Calculated properties

formula	space group	case	theory	remark	result	expt.
CoAl3	Pnma	-	DFT-r2SCAN	-	heat capacity at constant volume (50 K) 10.4 J/(mol K); heat capacity at constant volume (100 K) 38.8 J/(mol K); heat capacity at constant volume (200 K) 74.0 J/(mol K); heat capacity at constant volume (298 K) 86.8 J/(mol K); heat capacity at constant volume (600 K) 96.4 J/(mol K); heat capacity at constant volume (1000 K) 98.4 J/(mol K)	-
rhombohedral BiAg3Te3	R-3, No. 148	-	r2SCAN+rVV10	-	vibrational contribution to the entropy at 50 K 92.4 J/(mol K); vibrational contribution to the entropy at 100 K 186.2 J/(mol K); vibrational contribution to the entropy at 200 K 298.9 J/(mol K); vibrational contribution to the entropy at 298 K 366.8 J/(mol K); vibrational contribution to the entropy at 600 K 487.9 J/(mol K); vibrational contribution to the entropy at 1000 K 576.8 J/(mol K)	-
cubic GaFe2Mn	Fm-3m, No. 225	(110)-oriented surface, 4.0 Å thick	PBEsol+DMFT	not the ground state	electronic heat capacity coefficient 88.08 mJ/(mol K²)	-
rhombohedral Al6AgCo	R3m, No. 160	-	PBEsol+DMFT	-	electronic heat capacity coefficient 15.720 mJ/(mol K²)	-
Hf2CuAl	Amm2	-	DFT-r2SCAN	-	energy above the convex hull 79 meV atom⁻¹; cohesive energy Ec 5.32 eV atom⁻¹; total DOS at the Fermi energy 0.86 per eV per atom; band-structure Sommerfeld coefficient γ_band 8.08 mJ/(mol K²); theoretical density 10.33 g cm⁻³; ΔEf with SOC -0.273 eV atom⁻¹	-
HfZr2MoN4	Pmmm	-	PBEsol+DMFT	-	electronic heat capacity coefficient 7.896 mJ/(mol K²)	-
3R-NbS2	-	-	PBEsol+DMFT	-	electronic heat capacity coefficient 7.410 mJ/(mol K²)	NbS2 (2H, P63/mmc): Sommerfeld coefficient = 18 mJ/(mol K²) (approximate value)
α-Sr2VO4	I4/mmm	-1.5% biaxial strain in the (100) plane, other dimensions held	PBEsol+DMFT	-	electronic heat capacity coefficient 31.570 mJ/(mol K²)	-
triclinic Ti2O9P2	P-1, No. 2	-	DFT-r2SCAN	-	heat capacity at constant volume (50 K) 30 J/(mol K); heat capacity at constant volume (100 K) 81 J/(mol K); heat capacity at constant volume (200 K) 160 J/(mol K); heat capacity at constant volume (298 K) 209 J/(mol K); heat capacity at constant volume (600 K) 280 J/(mol K); heat capacity at constant volume (1000 K) 306 J/(mol K)	-
monoclinic Bi3Au2Sr2	C2/m, No. 12	-	r2SCAN+rVV10	-	energy above the convex hull 106 meV atom⁻¹; cohesive energy Ec 3.34 eV atom⁻¹; total DOS at the Fermi energy 0.27 per eV per atom; band-structure Sommerfeld coefficient γ_band 4.48 mJ/(mol K²); theoretical density 9.90 g cm⁻³; ΔEf with SOC -0.593 eV atom⁻¹	-
orthorhombic Al8SiO14	Pmc2_1, No. 26	-	harmonic phonons in HSE06 (as a correction to r2SCAN's)	-	vibrational contribution to the entropy at T = 298 K at the HSE06 level 278 J/(mol K); isochoric phonon heat capacity at 298 K (harmonic, HSE06 hybrid functional) 361 J/(mol K); HSE06 ratio of the top to the bottom of the first phonon gap (1 if gapless) 1.04; highest zone-centre mode wavenumber from HSE06 neglecting LO/TO splitting 1091 cm⁻¹; frequency of the most unstable phonon mode in HSE06 (negative, or 0 if all modes are stable) 0 cm⁻¹; lowest HSE06 optical phonon frequency at Γ (negative if imaginary) 60 cm⁻¹	-
monoclinic BaSiP2O8	C2/m, No. 12	-	DFT-r2SCAN	-	heat capacity at constant volume (50 K) 26 J/(mol K); heat capacity at constant volume (100 K) 68 J/(mol K); heat capacity at constant volume (200 K) 138 J/(mol K); heat capacity at constant volume (298 K) 185 J/(mol K); heat capacity at constant volume (600 K) 254 J/(mol K); heat capacity at constant volume (1000 K) 281 J/(mol K)	-
monoclinic Cu2Sc5	C2/c, No. 15	-	DFT-r2SCAN	-	energy above the convex hull 42 meV atom⁻¹; cohesive energy Ec 4.12 eV atom⁻¹; total DOS at the Fermi energy 0.84 per eV per atom; band-structure Sommerfeld coefficient γ_band 13.79 mJ/(mol K²); theoretical density 4.04 g cm⁻³	-
ZnTi2Zr3	-	(110)-oriented slab, with a thickness of about 9 Å	PBEsol+DMFT	-	electronic heat capacity coefficient 23.634 mJ/(mol K²)	-
tetragonal GaRuSr	P4/nmm, No. 129	-	DFT-r2SCAN	-	energy above the convex hull 14 meV atom⁻¹; cohesive energy Ec 3.96 eV atom⁻¹; total DOS at the Fermi energy 0.54 per eV per atom; band-structure Sommerfeld coefficient γ_band 3.81 mJ/(mol K²); theoretical density 6.02 g cm⁻³	-
VCrNbC3	C2	-	PBEsol+DMFT	-	electronic heat capacity coefficient 16.848 mJ/(mol K²)	-
trigonal MoTa2Se4Te2	P3m1, No. 156	uniaxially strained by -3.6% along [11-20], zero transverse strain	PBEsol+DMFT	-	electronic heat capacity coefficient 15.210 mJ/(mol K²)	-
triclinic Ga2NiTe4	P1, No. 1	-	r2SCAN+rVV10	-	vibrational contribution to the entropy at 50 K 50.4 J/(mol K); vibrational contribution to the entropy at 100 K 121.8 J/(mol K); vibrational contribution to the entropy at 200 K 223.3 J/(mol K); vibrational contribution to the entropy at 298 K 288.4 J/(mol K); vibrational contribution to the entropy at 600 K 408.1 J/(mol K); vibrational contribution to the entropy at 1000 K 497.0 J/(mol K)	-
tetragonal FeSi2	P4/mmm, No. 123	-	DFT-r2SCAN	-	vibrational contribution to the entropy at 50 K 1.2 J/(mol K); vibrational contribution to the entropy at 100 K 9.3 J/(mol K); vibrational contribution to the entropy at 200 K 35.1 J/(mol K); vibrational contribution to the entropy at 298 K 57.9 J/(mol K); vibrational contribution to the entropy at 600 K 105.0 J/(mol K); vibrational contribution to the entropy at 1000 K 142.2 J/(mol K)	FeSi2 (β-lebeauite, Cmce): standard entropy = 13.3 cal/(mol K) (298 K)
rhombohedral Au4Ir3NiLa8	R-3m, No. 166	-	DFT-r2SCAN	-	energy above the convex hull 52 meV atom⁻¹; cohesive energy Ec 5.22 eV atom⁻¹; total DOS at the Fermi energy 0.53 per eV per atom; band-structure Sommerfeld coefficient γ_band 20.0 mJ/(mol K²); theoretical density 9.47 g cm⁻³; ΔEf with SOC -0.748 eV atom⁻¹	-
sudovikovite (PtSe2)	-	-	r2SCAN+rVV10	-	energy above the convex hull 0.0 meV atom⁻¹; cohesive energy Ec 4.28 eV atom⁻¹; total DOS at the Fermi energy 0.08 per eV per atom; band-structure Sommerfeld coefficient γ_band 0.57 mJ/(mol K²); theoretical density 9.23 g cm⁻³; ΔEf with SOC -0.435 eV atom⁻¹	density = 9.53 g/cm³
cubic CoN	F-43m, No. 216	-4.5% axial strain in the [110] direction	PBEsol+DMFT	-	electronic heat capacity coefficient 4.966 mJ/(mol K²)	-
GaCsS2-mC16	C2/c, No. 15	-	r2SCAN+rVV10	-	vibrational contribution to the entropy at 50 K 30.4 J/(mol K); vibrational contribution to the entropy at 100 K 65.6 J/(mol K); vibrational contribution to the entropy at 200 K 117.2 J/(mol K); vibrational contribution to the entropy at 298 K 152.8 J/(mol K); vibrational contribution to the entropy at 600 K 219.2 J/(mol K); vibrational contribution to the entropy at 1000 K 269.6 J/(mol K)	-
monoclinic Ga3CuTi3	C2/m, No. 12	-	DFT-r2SCAN	-	energy above the convex hull 66 meV atom⁻¹; cohesive energy Ec 4.18 eV atom⁻¹; total DOS at the Fermi energy 0.52 per eV per atom; band-structure Sommerfeld coefficient γ_band 8.54 mJ/(mol K²); theoretical density 6.43 g cm⁻³	-
NdFe2Ge2	I4/mmm	-	DFT-r2SCAN	-	energy above the convex hull 6 meV atom⁻¹; total DOS at the Fermi energy 0.42 per eV per atom; band-structure Sommerfeld coefficient γ_band 5.00 mJ/(mol K²); theoretical density 7.59 g cm⁻³; total magnetic moment μ_tot excluding 4f electrons 5.36 μB per formula unit	-
trigonal Bi2O3	P3, No. 143	-	a learned potential, harmonic, at constant volume, without any electrons' part, on a structure that the potential relaxed and DFT didn't	-	constant-volume heat capacity CV at 298 K (MLIP, harmonic approximation) 106.5 J/(mol K)	Bi2O3 (P21/c): heat capacity = 114 J/(mol K) (298.15 K, evaluated compilation)
tetragonal Al4Ca9	I4/m, No. 87	-	DFT-r2SCAN	-	energy above the convex hull 37 meV atom⁻¹; cohesive energy Ec 2.71 eV atom⁻¹; total DOS at the Fermi energy 0.78 per eV per atom; band-structure Sommerfeld coefficient γ_band 23.8 mJ/(mol K²); theoretical density 1.90 g cm⁻³	-
tetragonal ZrSc3	P4/mmm, No. 123	-	DFT-PBEsol	-	min. optical phonon freq. at Γ (imag. as negative) 102.7 cm⁻¹; directionally averaged linear coefficient of thermal expansion (CTE) at 300 K 9.281 ppm/K; thermodynamic Grüneisen parameter γth at 300 K 0.985; CP(T = 300 K) 100.60 J/(mol K); third-law entropy at 298.15 K 145.68 J/(mol K)	-
TlFeSe2	C2/m	(100) surface, 5.1 Å film	PBEsol+DMFT	-	electronic heat capacity coefficient 20.564 mJ/(mol K²)	-
tetragonal BiZnCa2N	P4/mmm, No. 123	-	DFT-r2SCAN	-	heat capacity at constant volume (50 K) 38.0 J/(mol K); heat capacity at constant volume (100 K) 75.0 J/(mol K); heat capacity at constant volume (200 K) 105.5 J/(mol K); heat capacity at constant volume (298 K) 115.0 J/(mol K); heat capacity at constant volume (600 K) 122.0 J/(mol K); heat capacity at constant volume (1000 K) 124.0 J/(mol K)	-
orthorhombic Ir5Cr	Cmmm, No. 65	(010)-oriented surface, 11.4 Å thick	PBEsol+DMFT	-	electronic heat capacity coefficient 24.072 mJ/(mol K²)	-
NbCo3Si2	P4/mmm	on the lattice of NbCo3Al2	PBEsol+DMFT	-	electronic heat capacity coefficient 20.982 mJ/(mol K²)	-